DFT results

Formula	Symmetry	Case	Method	Remark	Result	experiment
CaZr2Co2	I4/mmm	-	rev-vdW-DF2	-	density of electronic states g(E) within roughly 0.2 eV on either side of the Fermi level 0.821 states/eV per atom	-
Mn3CuAl4	Pmmm	+2.4% biaxial strain in the (001) plane	r2SCAN+SOC	-	density of electronic states g(E) within roughly 0.2 eV on either side of the Fermi level 0.524 states/eV per atom; highest spin moment of any atom 3.089 Bohr magnetons; maximum on-site orbital magnetic moment (absolute value) 0.017 Bohr magnetons	-
tetragonal Ca$_{2}$RuO$_{4}$	No. 139	-	r²SCAN	-	density of electronic states g(E) within roughly 0.2 eV on either side of the Fermi level 0.453 states/eV per atom	-
HfVO$_{4}$	-	(001) slab, ~10 Å thick ({110} of the parent tetragonal lattice), outermost O replaced by S	HSE	-	density of electronic states g(E) within roughly 0.2 eV on either side of the Fermi level 0.047 states/eV per atom; degree of spin polarisation around E$_{F}$ 37.27 %; highest spin moment of any atom 1.550 Bohr magnetons	-
Ba$_{2}$CoN$_{2}$	-	(001) slab, around 13 Å in thickness, indices relative to the ordered structure's axes	r²SCAN	-	density of electronic states g(E) within roughly 0.2 eV on either side of the Fermi level 0.239 states/eV per atom; degree of spin polarisation around E$_{F}$ 56.38 %; highest spin moment of any atom 2.207 Bohr magnetons	-
trigonal Co$_{2}$AgGa$_{2}$	No. 164	-	PBEsol+SOC	-	density of electronic states g(E) within roughly 0.2 eV on either side of the Fermi level 0.871 states/eV per atom; highest spin moment of any atom 0.140 Bohr magnetons; maximum on-site orbital magnetic moment (absolute value) 0.021 Bohr magnetons	-
Ag2IrBr6	Fm-3m	on the lattice of K2IrBr6	DFT-LDA	-	density of electronic states g(E) within roughly 0.2 eV on either side of the Fermi level 0.791 states/eV per atom	-
rhombohedral In$_{2}$SbSe	No. 166	-	BEEF-vdW	-	density of electronic states g(E) within roughly 0.2 eV on either side of the Fermi level 0.350 states/eV per atom; ⟨v$_{F}$⟩ 8.813 10⁵ m/s	-
awaruite (Ni$_{3}$Fe)	-	-	r²SCAN	-	density of electronic states g(E) within roughly 0.2 eV on either side of the Fermi level 0.583 states/eV per atom; ⟨v$_{F}$⟩ 3.936 10⁵ m/s; degree of spin polarisation around E$_{F}$ -57.45 %; highest spin moment of any atom 3.209 Bohr magnetons	ordered moment 2.75 μB (for Fe, neutron diffraction)
hexagonal Ti$_{5}$Mo	No. 191	-	r²SCAN	-	density of electronic states g(E) within roughly 0.2 eV on either side of the Fermi level 1.016 states/eV per atom	-
tetragonal Nb$_{2}$FeIr	No. 123	-	GGA-PBEsol	-	density of electronic states g(E) within roughly 0.2 eV on either side of the Fermi level 1.151 states/eV per atom; ⟨v$_{F}$⟩ 3.996 10⁵ m/s; degree of spin polarisation around E$_{F}$ -24.73 %; G$_{VRH}$ 53.82 GPa; Young's modulus (Voigt–Reuss–Hill average) 149.9 GPa; C$_{11}$ 266.1 GPa	-
hexagonal BaPd$_{2}$Al$_{3}$	No. 191	with the lattice vectors of BaCu$_{2}$Al$_{3}$	BLYP	-	density of electronic states g(E) within roughly 0.2 eV on either side of the Fermi level 0.685 states/eV per atom	-
trigonal PdAuCuSn$_{2}$	No. 156	(11$\bar{2}$0) face, thickness t = 4.4 Å	N12	doubtful	density of electronic states g(E) within roughly 0.2 eV on either side of the Fermi level 0.474 states/eV per atom	-
Ni3Si4	R-3m	(10-11) surface, 9.3 Å film	r2SCAN+rVV10	-	density of electronic states g(E) within roughly 0.2 eV on either side of the Fermi level 0.411 states/eV per atom	-
Ni2B	I4/mcm	-2.4% uniaxial strain along [001]	OFR2	-	density of electronic states g(E) within roughly 0.2 eV on either side of the Fermi level 0.635 states/eV per atom; ΔE vs. the undeformed cell 4.774 meV per atom; uniaxial tensile stress (negative in compression) -7.290 GPa	-
alpha-Sn	-	+1.6% uniaxial deformation along [001], cell otherwise fixed	GGA-PBEsol	-	density of electronic states g(E) within roughly 0.2 eV on either side of the Fermi level 0.078 states/eV per atom; ΔE vs. the undeformed cell 1.141 meV per atom; uniaxial tensile stress (negative in compression) 0.943 GPa	-
trigonal Ta$_{2}$Si$_{3}$C$_{5}$	No. 156	-2.25% uniaxial deformation along [0001], cell otherwise fixed	HSE	-	density of electronic states g(E) within roughly 0.2 eV on either side of the Fermi level 0.230 states/eV per atom; ΔE vs. the undeformed cell 7.908 meV per atom; uniaxial tensile stress (negative in compression) -9.614 GPa	-
trigonal ordered PtSe$_{1.5}$Te$_{0.5}$	No. 156	-	optPBE-vdW	-	density of electronic states g(E) within roughly 0.2 eV on either side of the Fermi level 0.305 states/eV per atom	-
BaIrGaO6	P312	(11-20) surface, 7.8 Å film	GGA-PBEsol	-	density of electronic states g(E) within roughly 0.2 eV on either side of the Fermi level 0.503 states/eV per atom	-
cubic AlTe	No. 225	-	PBEsol+D3(BJ)	-	density of electronic states g(E) within roughly 0.2 eV on either side of the Fermi level 0.430 states/eV per atom; ⟨v$_{F}$⟩ 10.19 10⁵ m/s	-
monoclinic La$_{2}$WMoC$_{3}$	No. 8	(010) face, thickness t = 8.5 Å	rev-vdW-DF2	-	density of electronic states g(E) within roughly 0.2 eV on either side of the Fermi level 0.492 states/eV per atom	-
2Ha-TaSe$_{2}$	-	-0.8% [1$\bar{1}$00] uniaxial strain	DFT-LDA	-	density of electronic states g(E) within roughly 0.2 eV on either side of the Fermi level 0.835 states/eV per atom	-
tetragonal BaNa$_{2}$Y	No. 123	with the lattice vectors of BaCa$_{2}$Y	DFT-LDA	-	density of electronic states g(E) within roughly 0.2 eV on either side of the Fermi level 1.701 states/eV per atom; ⟨v$_{F}$⟩ 2.255 10⁵ m/s	-
TiNiGe4	F222	-	r²SCAN	-	density of electronic states g(E) within roughly 0.2 eV on either side of the Fermi level 0.502 states/eV per atom	-